When the hafnium vanadium ruthenium germanide Hf3VRu8Ge4 [Pm-3m] is calculated with GGA-PBEsol, the bulk modulus B0 is 242 GPa. We ran r²SCAN on SrAl2Ge2 [Pnma] and found that its lightness (L*) is 78, its a* (CIELAB colour) is 1, its b* value is -4 and its chroma (C*ab) is 4. When Sr2PdZn3 [Pmm2] is calculated with r²SCAN, the Sr-4d N(EF) per eV per Sr atom is 0.70, the Pd-4d N(EF) per eV per Pd atom is 0.13 and the Zn-3d N(EF) per eV per Zn atom is 0.006. We ran r²SCAN+rVV10 on P212121 BaGeO3(001) on P42/mnm MgF2(101) and found that its ideal work of separation is 0.969 J/m^2, its shortest distance across the interface is 2.08 Å and its dipole potential step across the interface is -1.85 eV. When amorphous Si87Al13 oxynitride with 76% N is calculated with r²SCAN+rVV10 (remark: a learned potential made the glass), the harmonic phonon specific heat at 500 K is 0.962 J g⁻¹ K⁻¹ and the harmonic phonon specific heat at 600 K is 1.03 J g⁻¹ K⁻¹. We ran r²SCAN with HSE06 band edges on O vacancy in HfSnO4 [Cmmm] (site 4i at 0 0.31 0, in the growth that favours it most) and found that its energy of defect formation with the Fermi level at the gap centre is 1.22 eV. When intermetallic Ca2Zn6Al [P-3m1] is calculated with r²SCAN, the Zn 3d orbital occupancy per atom is 10, the centre of gravity of the occupied Zn 3d states with respect to the Fermi energy is -7.55 eV, the Al 3p orbital occupancy per atom is 3.6 and the centre of gravity of the occupied Al 3p states with respect to the Fermi energy is -2.51 eV. We ran r²SCAN on intermetallic Hf3Fe2In [P4/mmm] and found that its Hf–Fe nearest-neighbor distance is 2.69 Å and its Hf–In nearest-neighbor distance is 3.09 Å. When the vanadium lead iodide VPb2I6 [C2/m] is calculated with r²SCAN (remark: doubtful: it includes the strain energy of another functional's geometry), the E_f is -0.94 eV atom⁻¹. We ran HSE on the strontium cobalt ruthenium oxide Sr2CoRuO6 [C2/m] and found that its magnitude of the largest Co magnetic moment within atomic spheres is 3.02 μ_B, its magnitude of the largest Ru magnetic moment within atomic spheres is 1.59 μ_B and its magnitude of the largest O magnetic moment within atomic spheres is 0.21 μ_B. When Bi3SiO7 [P6_3] is calculated with HSE, the computed bandgap Eg for a single spin orientation is 4.43 eV. When the calcium gallium tin nitride Ca2GaSnN [P2_1/m] is calculated with r²SCAN, the EFG Vzz (Ga) is 17.2 ×10²¹ V/m², the asymmetry parameter of the electric field gradient at Ga is 0.44, the absolute value of the nuclear quadrupole coupling constant of gallium is 71.1 MHz, the highest-frequency Ga NQR line is 36.6 MHz, the EFG Vzz (Sn) is 4.06 ×10²¹ V/m² and the asymmetry parameter of the electric field gradient at Sn is 0.85. When intermetallic Ba3Au8Ga3 [C2/m] is calculated with r²SCAN, the atomic volume is 23.6 Å^3/atom. When Zr2Se3S [Pmn21] (at 600 K) is calculated with r²SCAN+rVV10, the median speed of heat-carrying phonons along the lowest-κ direction is 1.4 km/s and the median lifetime of heat-carrying phonons along the direction of lowest thermal conductivity is 26 ps. When mobile electrons in hexagonal-diamond Ge is calculated with HSE06 + SOC, the 300 K Seebeck coefficient when doped to 1e+18 carriers per cubic centimeter is -296 uV/K, the 300 K Seebeck coefficient when doped to 1e+19 carriers per cubic centimeter is -110 uV/K, the 300 K Seebeck coefficient when doped to 1e+20 carriers per cubic centimeter is -90 uV/K and the 300 K Seebeck coefficient when doped to 1e+21 carriers per cubic centimeter is -39 uV/K. We ran r²SCAN on ZnBeSi2N4 [I-4] and found that its E_f is -1.13 eV atom⁻¹. When CHKN4O [P21/c] is calculated with r²SCAN+rVV10, the band gap pressure coefficient is -27.8 meV/GPa, the computed dE_g/d ln V is 0.35 eV, the computed aV (lowest direct gap) is 0.35 eV and the bulk modulus B is 12.6 GPa. When the platinum boride PtB [P-3m1] is calculated with r²SCAN (remark: metallic, and in good metals electrons carry most of the heat), the κe (Wiedemann–Franz, 300 K) is 63 W/m·K, the B/G is 3.12, the speed of longitudinal sound waves is 4.54 km/s, the shear wave velocity is 2.15 km/s, the average elastic wave velocity vm is 2.42 km/s, the Debye characteristic temperature is 318 K and the minimum lattice thermal conductivity κ_min is 0.96 W/m·K. We ran r²SCAN+rVV10 on amorphous Ge0.5Zn0.4Al0.1O1.55 (remark: a learned potential made the glass) and found that its minimum thermal conductivity κ_min at 300 K from the Cahill model is 0.96 W/m·K, its high-temperature k_min from the Cahill model is 1.1 W/m·K, its speed of sound (longitudinal) is 5.08 km/s and its transverse sound velocity vt is 2.65 km/s. We ran EAM (force field) on W [Pm-3n] and found that its atomic volume is 15.2 Å^3/atom. In experiments on it, the volume is 16.42 Å³/atom (diffraction). We ran GGA-PBEsol on CaZrSiGeO7 [P1] and found that its low-frequency dielectric constant is 11.2. When MnSb3(PO4)4 [Pm] is calculated with r²SCAN+U, the EFG Vzz (Mn) is -3.79 ×10²¹ V/m², the asymmetry parameter of the electric field gradient at Mn is 0.76, the absolute value of the nuclear quadrupole coupling constant of manganese is 30.3 MHz and the highest-frequency Mn NQR line is 8.33 MHz. We ran r²SCAN on GeTe2F12 [Pnnm] and found that its EFG Vzz (Ge) is -0.42 ×10²¹ V/m², its asymmetry parameter of the electric field gradient at Ge is 0.70, its absolute value of the nuclear quadrupole coupling constant of germanium is 1.99 MHz, its highest-frequency Ge NQR line is 0.318 MHz, its EFG Vzz (Te) is -50.8 ×10²¹ V/m² and its asymmetry parameter of the electric field gradient at Te is 0.05. We ran r²SCAN+rVV10 on the manganese tin telluride MnSn2Te4 [C2/m] and found that its rms displacement u_rms of Mn along [100] at T = 298 K is 0.121 Å, its b-axis RMS displacement of Mn at 298 K is 0.120 Å, its root mean square atomic displacement (Mn, ∥ c, 298 K) is 0.157 Å, its rms displacement u_rms of Sn along [100] at T = 298 K is 0.138 Å, its b-axis RMS displacement of Sn at 298 K is 0.133 Å and its root mean square atomic displacement (Sn, ∥ c, 298 K) is 0.128 Å. When a (001) slab of vanadium gallium carbide V8GaC4 [C2/m] (half a plane of Ga termination above V) is calculated with r²SCAN, the surface energy is 2.51 J/m^2. We ran GGA-PBEsol on Ga5P4Sb [I-4] and found that its bulk modulus B0 is 76 GPa. We ran r²SCAN+U and HSE06 on the yttrium nickel fluoride YNiF5 [C2/c] and found that its frequency of the most intense IR-active phonon is 497 cm⁻¹, its highest infrared intensity among the vibrational modes is 597 km/mol, its total infrared intensity is 1963 km/mol and its highest longitudinal-optic (LO) polar mode frequency is 639 cm⁻¹. When the vanadium molybdenum oxide VMoO5 [Cm] is calculated with r²SCAN+U+rVV10, the bulk modulus B0 is 100 GPa. When the zinc manganese selenide Zn3MnSe4 [P-43m] (T = 300 K) is calculated with r²SCAN, the lattice component of thermal conductivity (κl) is 4.9 W/m·K, the isotope-pure lattice thermal conductivity (LTC) is 4.9 W/m·K, the lattice thermal conductivity at a grain size of 100 nm is 2.3 W/m·K, the thermal diffusivity α (lattice only) is 2.9 mm²/s, the constant-volume heat capacity is 1.67 MJ/(m³ K) and the specific-heat-weighted anharmonic phonon linewidth in percent of frequency is 2.1. We ran r²SCAN on TlBSe3 [Cc] and found that its Kurtz–Perry effective second-harmonic generation coefficient dKP is 30.3 pm/V, its largest nonlinear optical coefficient d with fundamental and second harmonic polarised in the same direction is 59.7 pm/V and its Miller coefficient is 0.127 pm/V. When Mg_Cu in Cu2CdGeSe3S [Cm] (growth conditions most conducive to defect formation) is calculated with r²SCAN with HSE06 band edges, the charge-state +1 formation energy (EF at the VB maximum) is 0.06 eV and the charge-state 0 formation energy (EF at the VB maximum) is 1.06 eV. When UTa2OS6Cl6 [P-1] is calculated with r²SCAN+rVV10, the average net Bader charge per U atom is 2.32 e, the average net Bader charge per Ta atom is 2.42 e, the average net Bader charge per O atom is -1.23 e, the average net Bader charge per S atom is -0.40 e and the average net Bader charge per Cl atom is -0.59 e.